First-principles data

| Compound | Symmetry | System | Theory | Remark | Result | experiment |
|---|---|---|---|---|---|---|
| Ba4BiSe2 | #141 | - | r²SCAN+rVV10 | - | barium site moment 0.05 μB | - |
| Cl17PW6 | #5 | - | r²SCAN+U+rVV10 | - | average W Bader charge 1.73 e; average P Bader charge -1.17 e; average Cl Bader charge -0.54 e | - |
| AgPbTb | #186 | - | r²SCAN | - | G 38.8 GPa; modulus of elasticity in tension 98.6 GPa; Poisson ratio 0.27; crystallographic density D_x 10.6 g/cm3; modulus of hydrostatic compression 70.4 GPa; universal anisotropy index A^U 0.23 | - |
| WCoP8 | P-31c | - | r²SCAN | - | 11 component of the elastic stiffness tensor in Voigt notation 323 GPa; 12 component of the elastic stiffness tensor in Voigt notation 73.0 GPa; 13 component of the elastic stiffness tensor in Voigt notation 76.4 GPa; 33 component of the elastic stiffness tensor in Voigt notation 343 GPa; 44 component of the elastic stiffness tensor in Voigt notation 134 GPa; 15 component of the elastic stiffness tensor in Voigt notation 22.3 GPa | - |
| N2NiY2 | #139 | - | AM05 | - | electronic DOS in a window of about ±0.2 eV centered on the Fermi energy 0.252 states/eV per atom | - |
| a-W-Ni-Nb-Mo (14 at.% Ni, 13 at.% Nb and 11 at.% Mo, balance W) | - | - | r²SCAN | a learned potential made the glass; some cells are partly ordered | constant-volume specific heat (harmonic approximation, 500 K) 0.169 kJ/(kg K); constant-volume specific heat (harmonic approximation, 600 K) 0.170 kJ/(kg K) | - |
| Br6CdMn2 | #162 | - | r²SCAN+U+rVV10 | - | electron effective mass m* 0.45 m_0 | - |
| As3Be2Ge2P | #5 | - | PBEsol, with the gap widened to HSE06's | - | electronic dielectric constant with a scissor shift to the HSE06 band gap 10.5; static dielectric constant with the band gap corrected to the HSE06 value 11.7 | - |
| RbSc5Te8 | C2/m | - | r²SCAN+rVV10 | - | root-mean-square displacement of Rb along one axis at 298 K 0.253 Å; root-mean-square displacement of Sc along one axis at 298 K 0.105 Å; root-mean-square displacement of Te along one axis at 298 K 0.102 Å | - |
| Sr4MnF10 | I4/m | - | r²SCAN+U | - | E_hull 35 meV atom⁻¹; crystallographic density D_x 4.34 g/cm3 | - |
| Au2NaSb2 | #12 | - | r²SCAN+rVV10 | - | Au 5d orbital occupancy per atom 9.7; gold 5d band centre (filled states only, Fermi level at zero) -4.61 eV; Sb 5s orbital occupancy per atom 1.8; antimony 5s band centre (filled states only, Fermi level at zero) -9.32 eV; Sb 5p orbital occupancy per atom 3.6; antimony 5p band centre (filled states only, Fermi level at zero) -3.04 eV | - |
| stannite Cu2HgSiTe4 | I-42m | (110) surface, ending in half a plane of Cu over Te | r²SCAN+rVV10 | - | surface energy 0.61 J/m² | - |
| AsGaSe4 | #112 | - | rVV10 | - | lowest zone-centre optic mode frequency (negative when imaginary) 37.31 cm^-1 | - |
| Al2AsIn3Sb4 | #160 | - | GGA-PBEsol | - | lowest zone-centre optic mode frequency (negative when imaginary) 27.06 cm^-1 | - |
| AgH2I4Rb | #23 | - | r²SCAN | without LO-TO splitting | highest-frequency Γ mode without LO–TO splitting 700 cm^-1 | - |
| Cs3Pr2Se6Sm | #12 | - | r²SCAN+rVV10 | 4f levels left out | computed band gap 2.09 eV | - |
| CuY2Zn2 | #71 | - | r²SCAN | - | Re(ε) at 633 nm -11; imaginary part of the dielectric constant at a wavelength of 633 nm 16 | - |
| GaPt2Ti3 | #123 | - | r²SCAN | - | Re(ε) at 633 nm -0.29; imaginary part of the dielectric constant at a wavelength of 633 nm 26 | - |
| CsGeO4Tl | #11 | - | r²SCAN | - | E_hull 50 meV atom⁻¹; cohesive energy 4.03 eV atom⁻¹; crystallographic density D_x 6.14 g/cm3; ΔH_f (incl. SOC) -1.446 eV atom⁻¹ | - |
| AgIn2Sc | #123 | - | r²SCAN | - | Re(ε) at 633 nm -2.8; imaginary part of the dielectric constant at a wavelength of 633 nm 22 | - |
| SrMg2Ag | Cmcm | - | r²SCAN | - | computed band gap 0.00 eV | - |
| Bi2S4Sn | #62 | - | r²SCAN shifted to the HSE06 gap + SOC | - | computed absorption onset relative to the band gap 0.21 eV; direct absorption edge (α = 10 μm⁻¹) 1.61 eV; α_direct at λ = 589 nm 33 per μm; maximum theoretical PV efficiency for a 0.5-micrometer-thick absorber (direct absorption only) 20.3 % | - |
| wurtzite BP | - | uniaxially strained by -1.6% along [11-20] | CAM-B3LYP | - | computed direct band gap 6.492 eV; strain energy per atom 4.390 meV atom⁻¹; uniaxial normal stress (compression negative) -7.318 GPa | BP (F-43m): smallest direct gap 4.25 eV (film, photo- and electroreflectance) |
| BeGeN40Si29 | #1 | (001) facet | r²SCAN | - | surface energy 2.60 J/m² | - |
| CaBe2Ge2-type As2LaNi2 | - | (112) facet | r²SCAN | on (112), next to La and Ni | r²SCAN barrier height ΔE‡ for dissociating adsorbed CO2 1.36 eV; final-state energy for CO2 dissociation onto adjacent sites (r2SCAN) -0.05 eV; r2SCAN saddle-point energy for CO2 dissociation -0.01 eV | - |
| MgSnTe2 | #166 | free carriers (electrons) | HSE06 + SOC | - | maximum power factor per unit relaxation time (PF/τ) at 300 K 16 ×10¹⁰ W/(m K² s); maximum power factor per unit relaxation time (PF/τ) at 600 K 50 ×10¹⁰ W/(m K² s); maximum power factor per unit relaxation time (PF/τ) at 900 K 93 ×10¹⁰ W/(m K² s) | - |
| As3La6PS2 | #12 | - | r²SCAN+rVV10 | - | mean La Bader volume 22.8 Å3; mean As Bader volume 34.4 Å3; mean P Bader volume 32.7 Å3; mean S Bader volume 30.1 Å3 | - |
| Al2BaIr2 | #129 | - | r²SCAN | - | intensity reflection coefficient at 450 nm 55 %; intensity reflection coefficient at 550 nm 52 %; intensity reflection coefficient at 633 nm 55 %; intensity reflection coefficient at 650 nm 55 % | - |
| SnZnSe2 | P63mc | - | rVV10 | - | lowest zone-centre optic mode frequency (negative when imaginary) 14.63 cm^-1 | - |
| Pd8Si2S | C2/m | - | r²SCAN | - | average Pd Bader charge -0.20 e; average Si Bader charge 1.01 e; average S Bader charge -0.45 e | - |
| La5Se6Y | #12 | - | r²SCAN+rVV10 | - | orbital-resolved DOS at E_F for La 5d (eV⁻¹ per La atom) 0.90; orbital-resolved DOS at E_F for La 4f (eV⁻¹ per La atom) 0.23; orbital-resolved DOS at E_F for Y 4d (eV⁻¹ per Y atom) 0.82; orbital-resolved DOS at E_F for Se 4p (eV⁻¹ per Se atom) 0.072 | - |
| Mg5O6Zn | #187 | - | GGA-PBEsol | - | computed band gap 2.58 eV | - |